At the r²SCAN and PBEsol+U level, BaCe₂MnS₅ (space group I4/mcm) shows an electronic permittivity of 7.34, an ionic permittivity of 15.1, a refractive index of 2.71, a birefringence of 0.050, a reflectance below the gap of 0.212 and an electronic polarisability of 35.1 Å³ per formula unit. According to DFT-PBEsol, A-type Lu2O3 (space group P-3m1) has a hole mass (harmonic mean over directions) of 0.847 m_e. According to r²SCAN+U, MnSnRuO₆ (space group P4₂nm) has a field gradient Vzz (Ru) of 15.2 ×10²¹ V/m², a field gradient's asymmetry (Ru) of 0.00, a quadrupole coupling size (Ru) of 170 MHz and a highest NQR line (Ru) of 50.9 MHz. According to r²SCAN+rVV10, La₉Sb₅O₅ (space group P4/n) has a net moment of 0.00 μB per atom. According to DFT-HSE06, Rb2Au2PuSe4 (space group C2/m) has a theoretical least direct gap of 0.73 eV. At the DFT-r2SCAN level, face-centered cubic Sm shows a states at the Fermi level per eV per atom of its element (Sm 5d) of 1.16. According to DFT-r2SCAN, PtCuAu2 (space group P4mm) has a states at the Fermi level per eV per atom of its element (Pt 5d) of 0.46, a states at the Fermi level per eV per atom of its element (Cu 3d) of 0.16 and a states at the Fermi level per eV per atom of its element (Au 5d) of 0.096. At the r²SCAN+rVV10 with HSE06 band edges level, Pnma BaCu2S2(100) on C2/m As2Te3(100) shows a valence offset (film less substrate) of 0.06 eV and a conduction offset (film less substrate) of 1.43 eV. According to DFT-PBEsol, GaAl₂P₂Sb (space group I4̄m2) (-3.6% strain along the [001] axis, no transverse cell relaxation) has an energy relative to the unstrained cell of 10.88 meV/atom and a uniaxial stress, positive in tension of -4.090 GPa. At the r²SCAN+rVV10 with HSE06 band edges level, a holmium-for-silver substitution in monoclinic K₂AgAs₃Se₆ (space group P2₁/c) (remark: further charges may be stable) shows a zero phonon line (electron capture at charge +2) of 1.36 eV, a relaxation energy (electron capture at charge +2) of 0.56 eV, a mean phonon energy (electron capture at charge +2) of 13 meV, a lower bound on the Huang Rhys factor (electron capture at charge +2) of 43.3, a classical barrier to nonradiative capture (electron capture at charge +2) of 0.28 eV and an emission peak if radiative (electron capture at charge +2) of 0.79 eV. According to PBEsol+DMFT, MnAs₂O₆ (space group P3̄1m) has a largest lasting moment of a d shell in the paramagnet of 4.871 μB and a largest instantaneous moment of a d shell of 4.884 μB. According to DFT-r2SCAN, SrCaRhP (space group Amm2) has an energy of formation of -0.89 eV per atom. At the r²SCAN+rVV10 level, Rb(NH₃)₂Br (space group C2/c) shows an electron density of states mass of 0.41 m_e, an effective density of conduction states at 300 K of 6.5e+18 per cm³, a distance to the next conduction band of 1.46 eV, a hole mass of 3.6 m_e, a hole density of states mass of 4.4 m_e and an effective density of valence states at 300 K of 2.3e+20 per cm³. According to r²SCAN+rVV10, orthorhombic Sr₃P₄(010) on top of monoclinic Pb₂O₃(102̄) has a work of separation of 1.75 J/m², a shortest distance across of 1.57 Å and an interface dipole of -1.77 eV. At the DFT-r2SCAN level, LiGeVO₅ (space group P2₁/m) shows a mean electron mass of 4.90 electron masses. At the r²SCANh level, TaON (space group Pca2₁) shows a volume of 10.3 Å³ per atom. In the lab, TaON (P21/c) shows a volume of 10.66 Å³/atom (diffraction). According to DFT-r2SCAN, SrY₂Al₉ (space group R3̄m) has a plasma frequency of 3.48 eV, a rms Fermi velocity of 5.20 ×10⁵ m/s, a resistivity times mean free path of 22.3 ×10⁻¹⁶ Ω m², a lowest plasma frequency of 3.24 eV, a highest plasma frequency of 3.59 eV and a resistivity times mean free path along best axis of 21.0 ×10⁻¹⁶ Ω m². At the DFT-r2SCAN level, PrBi₂O₄I (space group P4/mmm) shows a volume of 19.5 Å³ per atom. In the lab, PrBi2O4I (P4/mmm) shows a volume of 18.94 Å³/atom (diffraction). At the DFT-r2SCAN level, Ba₂As₂O₇ (space group P1̄) shows an electrons per atom (filled shells, Ba 5p) of 5.9, a band centre from the valence band top (filled shells, Ba 5p) of -9.86 eV, an electrons per atom (filled shells, As 4s) of 0.5, a band centre from the valence band top (filled shells, As 4s) of -7.82 eV, an electrons per atom (filled shells, As 4p) of 1.2 and a band centre from the valence band top (filled shells, As 4p) of -4.09 eV. According to r²SCAN+rVV10, AgGe2Te4 (space group P-42m) has an interband ε2 (0.5 eV) of 7.0, an interband ε2 (0.75 eV) of 1.3, an interband ε2 (1 eV) of 4.5, an interband ε2 (1.25 eV) of 6.6, an interband ε2 (1.5 eV) of 7.7 and an interband ε2 (2 eV) of 8.5. According to DFT-r2SCAN, Ti₅CoSn₃ (space group P6₃/mcm) has a states at Fermi level with spin-orbit coupling of 0.78 per eV per atom. At the r²SCAN+rVV10 with HSE06 band edges level, R-3m SrZrN2(10-14) on P42/mnm SnO2(100) shows a valence offset (film less substrate) of 2.71 eV and a conduction offset (film less substrate) of 1.00 eV. According to DFT-r2SCAN, Ag₃BiO₄ (space group P4̄3n) has a states at the Fermi level of 0.47 per eV per atom. At the SevenNet-l3i5 (machine-learned potential) level, CaMnF6 (space group R-3) (+1.5% biaxial strain in the (0001) plane, other dimensions held) shows a lowest optical phonon at the zone centre (negative if imaginary) of 31.29 cm⁻¹. At the r²SCAN+rVV10 level, SnGe₂As₄ (space group P4̄2m) shows an electrons per atom (filled shells, As 4s) of 1.7, a band centre from the valence band top (filled shells, As 4s) of -10.44 eV, an electrons per atom (filled shells, As 4p) of 3.4 and a band centre from the valence band top (filled shells, As 4p) of -2.99 eV. At the r²SCAN + spin-orbit coupling level, C₈H₆Br₄ (space group P1̄) shows a valence spin splitting of 0.00 meV, a valence spin splitting coefficient α of 0.00 eV Å, a conduction spin splitting of 0.00 meV and a conduction spin splitting coefficient α of 0.00 eV Å. At the r²SCAN+rVV10 level, K₂GeSe₄ (space group P2₁/c) shows a bulk modulus of 18 GPa. At the DFT-r2SCAN level, TaIrPd₂ (space group Amm2) shows a permittivity at 633 nm (ε1) of 16 and a permittivity at 633 nm (ε2) of 32. At the DFT-r2SCAN level, La₈CoIr₂ (space group C2/m) shows a shear modulus of 15.1 GPa, a Young's modulus of 40.3 GPa, a Poisson ratio of 0.33, a density of 7.15 g/cm³, a hydrostatic bulk modulus of 39.8 GPa and a universal anisotropy index of 0.44. According to r²SCAN+rVV10, a (112̄0)-oriented surface of CdGaSbSe (space group R3m) (against: Si) has a surface semilocal ionisation energy of 4.99 eV and a surface semilocal electron affinity of 4.38 eV. According to DFT-PBEsol, a (100)-oriented surface of perovskite NaFeF₃ (5.7 Å thin film) has a theoretical band gap of 0.29 eV. According to DFT-r2SCAN, Au₇Ge (space group Fm3̄m) has a plasma frequency of 5.54 eV, a rms Fermi velocity of 8.24 ×10⁵ m/s and a resistivity times mean free path of 14.2 ×10⁻¹⁶ Ω m².